Calculations on alabandite (MnS) with r2SCAN yield an average linear thermal expansion coefficient at 300 K of 14.6 ppm/K, an average linear CTE (300–1000 K) of 15.3 ppm/K, a coefficient of thermal expansion at 300 K in the full quasiharmonic approximation of 15.7 ppm/K, a mode-averaged Grüneisen parameter ⟨γ⟩ at T = 300 K of 1.61, a rate of pressure rise with temperature at constant volume at 300 K of 3.6 MPa/K and a ΔVZP/V_static of 0.61 % of volume.
With r2SCAN, we obtain for CaTa2O6 (Pnma) an average linear thermal expansion coefficient at 300 K of 8.1 ppm/K, an average linear CTE (300–1000 K) of 9.4 ppm/K, a coefficient of thermal expansion at 300 K in the full quasiharmonic approximation of 8.5 ppm/K, a mode-averaged Grüneisen parameter ⟨γ⟩ at T = 300 K of 1.30, a rate of pressure rise with temperature at constant volume at 300 K of 3.3 MPa/K and a ΔVZP/V_static of 0.68 % of volume.
Calculations on stannite Cu2HgSnSe4 with r2SCAN yield an average linear thermal expansion coefficient at 300 K of 9.7 ppm/K, an average linear CTE (300–1000 K) of 10.2 ppm/K, a coefficient of thermal expansion at 300 K in the full quasiharmonic approximation of 10.3 ppm/K, an electronic thermal expansion coefficient αel of 0.1 ppm/K, a mode-averaged Grüneisen parameter ⟨γ⟩ at T = 300 K of 1.07 and a rate of pressure rise with temperature at constant volume at 300 K of 1.7 MPa/K.
Calculations on Ti2Pd3 (Cmcm) with r2SCAN yield an average linear thermal expansion coefficient at 300 K of 11.7 ppm/K, a coefficient of thermal expansion at 300 K in the full quasiharmonic approximation of 13.3 ppm/K, an electronic thermal expansion coefficient αel of 0.1 ppm/K, a mode-averaged Grüneisen parameter ⟨γ⟩ at T = 300 K of 2.26, a rate of pressure rise with temperature at constant volume at 300 K of 5.9 MPa/K and a ΔVZP/V_static of 0.38 % of volume.
With r2SCAN+rVV10, we obtain for 2H-MoSe2 an average linear thermal expansion coefficient at 300 K of 8.0 ppm/K, an average linear CTE (300–1000 K) of 8.4 ppm/K, a coefficient of thermal expansion at 300 K in the full quasiharmonic approximation of 8.5 ppm/K, a mode-averaged Grüneisen parameter ⟨γ⟩ at T = 300 K of 0.49, a rate of pressure rise with temperature at constant volume at 300 K of 0.90 MPa/K and a ΔVZP/V_static of 0.29 % of volume. Experimentally, it has a linear thermal expansion coefficient of 7.2 10⁻⁶/K (in the basal plane, 293 to 1073 K, X-ray diffraction).